Simulation summary

compound  symmetry  system  method  remark  result  observed
RaSrCuO₃  No. 12  -  r2SCAN  -  magnetization M 0.00 μB per atom  -
chalcopyrite-type CuPN₂  -  electron transport  r2SCAN+SOC  -  maximum PF/τ at 300 K 3.1 ×10¹⁰ W/(m K² s); maximum PF/τ at 600 K 11 ×10¹⁰ W/(m K² s); maximum PF/τ at 900 K 23 ×10¹⁰ W/(m K² s)  -
Mn4SnTe8  R-3m  -  r2SCAN+rVV10  -  volume per atom 29.1 Å³ per atom  -
MgBe3Se4  P-43m  +3% biaxial strain in the (001) plane  r2SCAN  -  computed E_gap 2.97 eV  -
Nb2MoB6  P6/mmm  -  r2SCAN  -  maximum sphere-projected spin moment 0.34 Bohr magnetons  -
LaAu₁₀Zn₂  No. 69  -  r2SCAN  -  ΔH_f -0.33 eV per atom  -
NaTlBa₂Br₆  No. 146  -  r2SCAN+rVV10  -  principal component of the electric field gradient at the sodium site 0.092 ×10²¹ V/m²; electric field gradient asymmetry η at the sodium nucleus 0.00; magnitude of the Na quadrupole coupling constant 0.231 MHz; highest ν_NQR(Na) 0.116 MHz; principal component of the electric field gradient at the thallium site 3.90 ×10²¹ V/m²; electric field gradient asymmetry η at the thallium nucleus 0.00  -
Cr₄OF₁₁  No. 1  -  r2SCAN+U  -  rigidity modulus 50.9 GPa; Young's modulus 114 GPa; Poisson ratio 0.12; ρ_calc 3.93 g/cm^3; inverse volume compressibility 45.2 GPa; universal anisotropic index 2.6  -
DyCoSn₂  No. 2  -  r2SCAN  -  ΔH_f -0.39 eV per atom  -
1T-HfSe2  P-3m1  Ta on Hf's site, in the growth that favours it most  r2SCAN+rVV10 with HSE06 band edges  -  midgap formation energy 0.38 eV  -
HfZrO4  Pc  Al on Hf's site next to Mg on Hf's site, an ordered alloy  HSE06  the host may rearrange around Al_Hf–Mg_Hf(-1)  metastable (-1/-2) double acceptor level above the valence band 2.06 eV; metastable (-1/-2) double acceptor level below the conduction band 3.53 eV  -
WB₄  No. 194  -  r2SCAN  -  ΔH_f -0.24 eV per atom  -
ThFeC  No. 131  double counting: fixed, bands: pbesol, kelvin: 600  PBEsol+DMFT at 600 K with a fixed double counting  -  DMFT magnetic-ion character of the band-edge states (lesser of the two edge values, 0 if there is no gap or a broad band defines it) 0.00 %  -
ZrSiO4  I41/amd  carriers: electrons  PBEsol, with HSE06's band energies  -  conduction-band density-of-states mass from the HSE06 band structure 10.13 m_e  -
Au2Te3Se  P-1  -  r2SCAN+rVV10  -  density of states at the Fermi energy 0.44 per eV per atom  -
SnP2N4  Cmm2  (100) surface, ending in half a plane of Sn4N4 over 4 P  r2SCAN  -  offset of the empty surface band minimum below the bulk CBM 0.72 eV; mean tensile surface stress (τ_11 + τ_22)/2 0.4 N/m  -
EuCu₂SiS₄  No. 121  -  r2SCAN shifted to the HSE06 gap  -  RI (long-wavelength limit) 2.48; electronic contribution to the dielectric constant 6.13; index of refraction at 589 nm 2.64; long-wavelength birefringence 0.172; Δn at 589 nm 0.208; absorption threshold for vertical transitions at α = 1 μm⁻¹ 2.60 eV  -
CaLa₂GaO  No. 123  -  r2SCAN  -  magnitude of the La quadrupole coupling constant 45.9 MHz; highest ν_NQR(La) 9.81 MHz; principal component of the electric field gradient at the gallium site -1.82 ×10²¹ V/m²; electric field gradient asymmetry η at the gallium nucleus 0.00; magnitude of the Ga quadrupole coupling constant 7.54 MHz; highest ν_NQR(Ga) 3.77 MHz  -
CaPdZn  Pnma  -  r2SCAN  -  rigidity modulus 25.1 GPa; Young's modulus 67.5 GPa; Poisson ratio 0.34; ρ_calc 5.88 g/cm^3; inverse volume compressibility 70.9 GPa; universal anisotropic index 0.65  -
BaNi2Cl6  P-1  -  r2SCAN+U  -  volume per atom 26.3 Å³ per atom  -
Ca₂MgPd₅Ga₂  No. 127  -  r2SCAN  -  imaginary part of the interband dielectric function at 3 eV 5.7; imaginary part of the interband dielectric function at 5 eV 5.8  -
UOCl₂  No. 55  -  r2SCAN+U  -  volume per atom 23.1 Å³ per atom  volume 22.60 Å³/atom (diffraction)
Y₂MnFeCl₂  No. 156  -  r2SCAN+rVV10  -  average Bader volume of Y 15.6 Å3; average Bader volume of Mn 19.8 Å3; average Bader volume of Fe 20.8 Å3; average Bader volume of Cl 31.1 Å3  -
Sc₃RhNi₂Ge₃  No. 38  -  r2SCAN  -  ΔH_f -0.89 eV per atom  -